DFT results

With r2SCAN+rVV10 shifted to the HSE06 gap, we obtain for Ag1 Cl6 K1 Mg1 [#5] a static refractive index n(0) of 2.22, an ε∞ of 4.94, a birefringence Δn at long wavelengths of 0.927, a birefringence (λ = 589 nm) of 1.082, a direct optical absorption onset E_onset at 1 μm⁻¹ of 1.30 eV and a computed E_onset − Eg of 0.07 eV.
With r2SCAN shifted to the HSE06 gap, we obtain for B1 O3 Rb3 [#14] a static refractive index n(0) of 1.61, an ε∞ of 2.59, an optical constant n at 589 nm of 1.63, a birefringence Δn at long wavelengths of 0.029, a birefringence (λ = 589 nm) of 0.032 and an Abbe number (νd) of 48.
Calculations on TlPb2LaS4 [P2/m] with r2SCAN shifted to the HSE06 gap + spin-orbit coupling yield a static refractive index n(0) of 3.27, an ε∞ of 10.7, an optical constant n at 589 nm of 3.74, a birefringence Δn at long wavelengths of 0.077, a birefringence (λ = 589 nm) of 0.113 and a direct optical absorption onset E_onset at 1 μm⁻¹ of 1.00 eV.
Calculations on C15H10ClFO [#2] with r2SCAN+rVV10 shifted to the HSE06 gap yield a static refractive index n(0) of 1.91, an ε∞ of 3.66, an optical constant n at 589 nm of 2.04, a birefringence Δn at long wavelengths of 0.674, a birefringence (λ = 589 nm) of 0.897 and a direct optical absorption onset E_onset at 1 μm⁻¹ of 3.07 eV.
With r2SCAN shifted to the HSE06 gap, we obtain for B2 O6 Sc1 Tl1 [#148] a static refractive index n(0) of 1.94, an ε∞ of 3.75, an optical constant n at 589 nm of 1.98, a birefringence Δn at long wavelengths of 0.099, a birefringence (λ = 589 nm) of 0.110 and an Abbe number (νd) of 30.
With r2SCAN+rVV10 shifted to the HSE06 gap, we obtain for Cd1 Hg1 S2 [#33] a static refractive index n(0) of 2.54, an ε∞ of 6.44, an optical constant n at 589 nm of 2.66, a birefringence Δn at long wavelengths of 0.004, a birefringence (λ = 589 nm) of 0.036 and a direct optical absorption onset E_onset at 1 μm⁻¹ of 1.35 eV.
Calculations on Tl2TiW3O12 [C2] with r2SCAN shifted to the HSE06 gap yield a static refractive index n(0) of 2.22, an ε∞ of 4.95, an optical constant n at 589 nm of 2.31, a birefringence Δn at long wavelengths of 0.119, a birefringence (λ = 589 nm) of 0.142 and an Abbe number (νd) of 18.
With r2SCAN shifted to the HSE06 gap, we obtain for NaEuFeH6 [F-43m] a static refractive index n(0) of 2.57, an ε∞ of 6.60, a direct optical absorption onset E_onset at 1 μm⁻¹ of 1.70 eV, a computed E_onset − Eg of 0.00 eV and a direct optical absorption onset E_onset at 10 μm⁻¹ of 1.70 eV.
Calculations on Ba3LaYS6 [R-3c] with r2SCAN+rVV10 shifted to the HSE06 gap yield a static refractive index n(0) of 2.28, an ε∞ of 5.22, an optical constant n at 589 nm of 2.41, a birefringence Δn at long wavelengths of 0.086, a birefringence (λ = 589 nm) of 0.118 and an Abbe number (νd) of 13.
Calculations on Ac1 Cs3 La2 S6 [#12] with r2SCAN+rVV10 shifted to the HSE06 gap yield a static refractive index n(0) of 2.11, an ε∞ of 4.47, an optical constant n at 589 nm of 2.21, a birefringence Δn at long wavelengths of 0.072, a birefringence (λ = 589 nm) of 0.089 and an Abbe number (νd) of 16.
With r2SCAN shifted to the HSE06 gap, we obtain for Cs2 Np1 O6 [#71] a static refractive index n(0) of 1.76, an ε∞ of 3.11, an optical constant n at 589 nm of 1.81, a birefringence Δn at long wavelengths of 0.206, a birefringence (λ = 589 nm) of 0.205 and a direct optical absorption onset E_onset at 1 μm⁻¹ of 2.71 eV.
With r2SCAN shifted to the HSE06 gap, we obtain for Ho1 O4 Pr1 Rb2 [#10] a static refractive index n(0) of 1.85, an ε∞ of 3.41, an optical constant n at 589 nm of 1.88, a birefringence Δn at long wavelengths of 0.077, a birefringence (λ = 589 nm) of 0.083 and an Abbe number (νd) of 38.
With r2SCAN+rVV10 shifted to the HSE06 gap, we obtain for beta-TeO2 [Pbca] a static refractive index n(0) of 2.13, an ε∞ of 4.55, an optical constant n at 589 nm of 2.20, a birefringence Δn at long wavelengths of 0.275, a birefringence (λ = 589 nm) of 0.311 and an Abbe number (νd) of 23. As measured, it has a refractive index of 2.18 (tellurite, orthorhombic, at 671 nm) and a size of the birefringence of 0.35 (tellurite, single crystal, at 671 nm). As measured, TeO2 (alpha, tetragonal paratellurite, P41212) has an electronic permittivity of 5.38 (single crystal, along c, 300 K, FT-IR reflectance).
With r2SCAN+U+rVV10 shifted to the HSE06 gap, we obtain for Cl6 Cs2 Mn1 Sr1 [#225] a static refractive index n(0) of 1.69, an ε∞ of 2.84, an optical constant n at 589 nm of 1.71, an Abbe number (νd) of 47, a direct optical absorption onset E_onset at 1 μm⁻¹ of 6.44 eV and a computed E_onset − Eg of 0.69 eV.
With r2SCAN+rVV10 shifted to the HSE06 gap, we obtain for Li3InBr6 [C2/c] a static refractive index n(0) of 1.91, an ε∞ of 3.65, an optical constant n at 589 nm of 1.96, a birefringence Δn at long wavelengths of 0.015, a birefringence (λ = 589 nm) of 0.018 and an Abbe number (νd) of 25.
Calculations on C13H11CuN3O2S [#2] with r2SCAN+rVV10 shifted to the HSE06 gap yield a static refractive index n(0) of 1.87, an ε∞ of 3.50, an optical constant n at 589 nm of 1.93, a birefringence Δn at long wavelengths of 0.318, a birefringence (λ = 589 nm) of 0.368 and an Abbe number (νd) of 20.
Calculations on F6 Rb2 Rh1 [#164] with r2SCAN shifted to the HSE06 gap yield a static refractive index n(0) of 1.62, an ε∞ of 2.62, an optical constant n at 589 nm of 1.67, a birefringence Δn at long wavelengths of 0.034, a birefringence (λ = 589 nm) of 0.065 and a direct optical absorption onset E_onset at 1 μm⁻¹ of 2.39 eV.
With r2SCAN+rVV10 shifted to the HSE06 gap, we obtain for As2 K1 [#12] a static refractive index n(0) of 2.82, an ε∞ of 7.93, an optical constant n at 589 nm of 3.42, a birefringence Δn at long wavelengths of 0.651, a birefringence (λ = 589 nm) of 0.959 and a direct optical absorption onset E_onset at 1 μm⁻¹ of 1.66 eV.
Calculations on O14 Pu3 Rb2 Se2 [#2] with r2SCAN shifted to the HSE06 gap yield a static refractive index n(0) of 1.89, an ε∞ of 3.56, an optical constant n at 589 nm of 1.96, a birefringence Δn at long wavelengths of 0.107, a birefringence (λ = 589 nm) of 0.132 and an Abbe number (νd) of 11.
Calculations on H4 Li1 Mn1 O14 P4 [#2] with r2SCAN+U+rVV10 shifted to the HSE06 gap yield a static refractive index n(0) of 1.62, an ε∞ of 2.61, an optical constant n at 589 nm of 1.63, a birefringence Δn at long wavelengths of 0.083, a birefringence (λ = 589 nm) of 0.093 and an Abbe number (νd) of 51.
With r2SCAN shifted to the HSE06 gap, we obtain for Ag2 H1 Na3 O14 P4 [#2] a static refractive index n(0) of 1.76, an ε∞ of 3.11, an optical constant n at 589 nm of 1.98, a birefringence Δn at long wavelengths of 0.393, a birefringence (λ = 589 nm) of 0.836 and a direct optical absorption onset E_onset at 1 μm⁻¹ of 2.42 eV.
With r2SCAN+U+rVV10 shifted to the HSE06 gap, we obtain for Cl5 Fe1 Li1 Tl1 [#15] a static refractive index n(0) of 1.89, an ε∞ of 3.57, an optical constant n at 589 nm of 1.99, a birefringence Δn at long wavelengths of 0.039, a birefringence (λ = 589 nm) of 0.050 and a direct optical absorption onset E_onset at 1 μm⁻¹ of 2.72 eV.
Calculations on Bi1 Cd1 Cl6 Cs1 [#149] with r2SCAN shifted to the HSE06 gap + spin-orbit coupling yield a static refractive index n(0) of 1.81, an ε∞ of 3.26, an optical constant n at 589 nm of 1.87, a birefringence Δn at long wavelengths of 0.020, a birefringence (λ = 589 nm) of 0.026 and an Abbe number (νd) of 17.
With r2SCAN+rVV10 shifted to the HSE06 gap, we obtain for Li3 Pm1 Te6 Tm2 [#12] a static refractive index n(0) of 2.77, an ε∞ of 7.68, an optical constant n at 589 nm of 3.16, a birefringence Δn at long wavelengths of 0.138, a birefringence (λ = 589 nm) of 0.271 and a direct optical absorption onset E_onset at 1 μm⁻¹ of 2.76 eV.
Calculations on F4 Ni1 [#12] with r2SCAN+U+rVV10 shifted to the HSE06 gap yield a static refractive index n(0) of 1.48, an ε∞ of 2.19, an optical constant n at 589 nm of 1.49, a birefringence Δn at long wavelengths of 0.190, a birefringence (λ = 589 nm) of 0.200 and an Abbe number (νd) of 60.
Calculations on BaAgNbSe4 [P21/m] with r2SCAN+rVV10 shifted to the HSE06 gap yield a static refractive index n(0) of 2.70, an ε∞ of 7.27, an optical constant n at 589 nm of 3.18, a birefringence Δn at long wavelengths of 0.162, a birefringence (λ = 589 nm) of 0.317 and a direct optical absorption onset E_onset at 1 μm⁻¹ of 2.19 eV.
Calculations on Cd2 F8 Sn1 Zn1 [#65] with r2SCAN shifted to the HSE06 gap yield a static refractive index n(0) of 1.68, an ε∞ of 2.82, an optical constant n at 589 nm of 1.72, a birefringence Δn at long wavelengths of 0.021, a birefringence (λ = 589 nm) of 0.012 and an Abbe number (νd) of 20.
Calculations on Ac1 H4 Ir1 [#15] with r2SCAN shifted to the HSE06 gap + spin-orbit coupling yield a static refractive index n(0) of 2.80, an ε∞ of 7.84, an optical constant n at 589 nm of 3.42, a birefringence Δn at long wavelengths of 0.443, a birefringence (λ = 589 nm) of 1.166 and a direct optical absorption onset E_onset at 1 μm⁻¹ of 2.00 eV.
With r2SCAN+U shifted to the HSE06 gap, we obtain for NaV6O11 [Cmc21] a static refractive index n(0) of 2.85, an ε∞ of 8.14, an optical constant n at 589 nm of 2.82, a birefringence Δn at long wavelengths of 0.497, a birefringence (λ = 589 nm) of 0.204 and a direct optical absorption onset E_onset at 1 μm⁻¹ of 1.45 eV.
With r2SCAN+rVV10 shifted to the HSE06 gap, we obtain for Co1 Cs2 Se2 [#72] a static refractive index n(0) of 2.02, an ε∞ of 4.06, an optical constant n at 589 nm of 2.10, a birefringence Δn at long wavelengths of 0.150, a birefringence (λ = 589 nm) of 0.199 and an Abbe number (νd) of 15.
Calculations on Ce1 H1 O1 [#166] with r2SCAN shifted to the HSE06 gap yield a static refractive index n(0) of 2.19, an ε∞ of 4.80, an optical constant n at 589 nm of 2.46, a birefringence Δn at long wavelengths of 0.044, a birefringence (λ = 589 nm) of 0.122 and a direct optical absorption onset E_onset at 1 μm⁻¹ of 2.52 eV.
With r2SCAN+rVV10 shifted to the HSE06 gap, we obtain for Sr2GeS4 [Pnma] a static refractive index n(0) of 2.22, an ε∞ of 4.95, an optical constant n at 589 nm of 2.31, a birefringence Δn at long wavelengths of 0.051, a birefringence (λ = 589 nm) of 0.067 and an Abbe number (νd) of 18.